According to r2SCAN+rVV10, monoclinic beryllium carbonate (P21, #4) has a V/N of 9.8 Å3/atom.
As measured, unstrained Be2C (Fm-3m) has a volume of 6.77 Å³/atom (diffraction). According to PET-OMAD-S+D3(BJ) (machine-learned potential), antifluorite beryllium carbide (ε_[111] = -0.8%, uniaxial) has a V/N of 6.5 Å3/atom.
At the SevenNet-l3i5 (machine-learned potential) level, Mg2GeZnO4 (R3m) shows a V/N of 10.6 Å3/atom.
According to r2SCAN+rVV10, trigonal Mg2TiO6Te (P-3, #147) has a V/N of 12.4 Å3/atom.
According to DFT-PBE, tetragonal LaLiSbAs (P4/nmm, #129) has a V/N of 24.1 Å3/atom.
According to DFT-r2SCAN, ScPd4H2 (I4/m) has a V/N of 12.3 Å3/atom.
At the DFT-r2SCAN level, trigonal Na2Ga2O7B2 (P312, #149) shows a V/N of 12.3 Å3/atom.
According to DFT-r2SCAN, LiSr2NiN2 (Pmmm) has a V/N of 17.4 Å3/atom.
At the r2SCAN+rVV10 level, rhombohedral SnPbTeSe (R3m, #160) shows a V/N of 30.3 Å3/atom.
Experimentally, MgCaC2O6 (R-3) has a volume of 10.67 Å³/atom (diffraction). At the PBE+D3 level, dolomite MgCaC2O6 (R-3, #148) shows a V/N of 11.1 Å3/atom.
At the DFT-r2SCAN level, tetragonal RhLiSiO4 (P4122, #91) shows a V/N of 9.3 Å3/atom.
At the r2SCAN+U level, triclinic Ba3Mo2O18P4 (P-1, #2) shows a V/N of 14.6 Å3/atom.
According to DFT-HSE06, hexagonal BiHgK (P63/mmc, #194) has a V/N of 37.9 Å3/atom.
Experimentally, unstrained ScS (Fm-3m) has a volume of 17.23 Å³/atom (diffraction). At the DFT-PBEsol level, NaCl-type scandium monosulfide (ε_[001] = +2.4%, uniaxial) shows a V/N of 17.4 Å3/atom.
At the DFT-PBE level, NaB2F7 (C2/c) (no spin) shows a V/N of 14.4 Å3/atom.
According to AM05, rhombohedral Ga2Ca (R-3m, #166) has a V/N of 23.9 Å3/atom.